Simulation summary

crystal	space group	system	theory	remark	result	measured
orthorhombic V2Pd3	Cmcm, No. 63	(001)-oriented surface, 8.7 Å film	PBEsol	-	D(E) averaged from about 0.2 eV below to about 0.2 eV above E_F 1.221 states/eV per atom	-
NiPtGa	Pnma	-	r2SCAN	-	avg. Bader charge (Ni) 0.04 e; avg. Bader charge (Pt) -0.72 e; avg. Bader charge (Ga) 0.68 e	-
Al(SeO4)F	C2/c	at 600 K	r2SCAN	-	force from third-order IFCs as % of that from second-order IFCs at classical thermal displacements 20; four-phonon percentage of the total scattering rate of heat-carrying phonons 25; Wigner coherence term as a percentage of total κ_L 22	-
Hf3Ca/Al2O3 interface	-	-	r2SCAN	a learned potential made the glass	metal work function after separation from the dielectric 2.70 eV; unrelaxed W_sep 2.80 J/m^2	-
B2 YbZn	Pm-3m	-	PET-OMat-S (machine-learned potential)	-	cell volume per atom 21.6 Å^3/atom	volume = 23.90 Å³/atom (diffraction)
ZrVTe4	-	Br substituting for Te (next to 1 V and 2 Zr) in a sheet, 1 in 24	HSE06	doubtful: this k-mesh is coarse for a metal	workfunction 5.20 eV	-
orthorhombic PNF2	Cmc21, No. 36	-	HSE06	-	ε_inf 2.25; index of refraction (n) 1.50; birefringence δ 0.216; sub-bandgap reflectance 0.040; optical polarizability 3.72 Å³ per formula unit	PNF2 (P21/c): refractive index = 1.463 (at 589 nm, greatest principal value, 293 K)
B19 WIr	Pmma	+1.6% biaxial strain in the (001) plane	r²SCAN+SOC	-	D(E) averaged from about 0.2 eV below to about 0.2 eV above E_F 0.593 states/eV per atom; mean Fermi speed 5.348 10⁵ m/s; E_strained − E_unstrained 17.32 meV/atom; ⟨σ_∥⟩ (tension positive) 11.34 GPa	-
Zr3Ni4Ge4	Immm	-	r2SCAN	-	bulk elastic modulus 166 GPa	-
orthorhombic Ho3GaO6	Cmc21, No. 36	-	r2SCAN	4f levels left out	E_hull 0.0 meV/atom; density ρ 8.46 g/cc	-
triclinic Mn3Se4	P-1, No. 2	-	r2SCAN	-	elastic stiffness constant C45 -1.8 GPa; elastic stiffness constant C46 5.1 GPa; elastic stiffness constant C56 -0.6 GPa	-
Er2Co7B3	P6/mmm	-	r2SCAN	-	density ρ 9.53 g/cc	-
Mg2AsN3	Cmc21	+3.38% shear strain between [100] and [001]	PBEsol	-	computed smallest direct gap 2.727 eV	-
orthorhombic Ca3Mg2Ga	Cmmm, No. 65	-	r2SCAN	-	shear modulus G 17.8 GPa; Young's modulus of elasticity 44.7 GPa; Poisson's ratio (μ) 0.26; density ρ 2.32 g/cc; K 30.5 GPa; A_U 2.6	-
orthorhombic TaCoP	Pnma, No. 62	-	r2SCAN	-	first-neighbor distance r(Co–P) 2.25 Å; first-neighbor distance r(Ta–P) 2.56 Å	-
monoclinic MoO2I2	C2/c, No. 15	-	rVV10	-	cell volume per atom 25.1 Å^3/atom	-
orthorhombic Ba6Mg7F26	Immm, No. 71	-	r2SCAN	-	cell volume per atom 13.7 Å^3/atom	-
trigonal Mg2PbS3	P-3m1, No. 164	-	PET-MAD-S 1.6 (machine-learned potential)	without LO-TO splitting	top zone-centre optical mode 353 cm-1	-
clinopyroxene ZnSiO3	-	vacant zinc site, site 4e at 0 0.77 0.25	r²SCAN with HSE06 band edges	-	number of singly occupied orbitals in the +3 charge state 1; number of singly occupied orbitals in the +2 charge state 0.00; number of singly occupied orbitals in the -1 charge state 1; number of singly occupied orbitals in the -2 charge state 0.00	-
tetragonal CaInAlSe4	I-4, No. 82	+2% biaxial strain in the (100) plane	LDA	-	E_strained − E_unstrained 3.384 meV/atom; ⟨σ_∥⟩ (tension positive) 1.006 GPa	-
Sc2Au4ZnSn	R-3m	-	r2SCAN	-	bulk elastic modulus 114 GPa	-
orthorhombic SeOF2	Pca21, No. 29	-	HSE06+BSE	-	binding energy of the lowest zero-momentum exciton 2.081 eV; lowest optically allowed excitonic transition energy 3.579 eV; refractive index n at 589 nm with electron-hole interaction 1.751	-
monoclinic NiCoP4O12	C2/c, No. 15	at 600 K	r²SCAN+U	-	50% thermal conductivity accumulation frequency at 100 nm grain size 87 cm-1; 90% thermal conductivity accumulation frequency at 100 nm grain size 518 cm-1	-
cubic FeSi2	Fm-3m, No. 225	+1.5% biaxial strain in the (111) plane, other dimensions held	r2SCAN	-	D(E) averaged from about 0.2 eV below to about 0.2 eV above E_F 0.868 states/eV per atom; mean Fermi speed 4.124 10⁵ m/s; E_strained − E_unstrained 7.239 meV/atom; ⟨σ_∥⟩ (tension positive) 5.892 GPa	-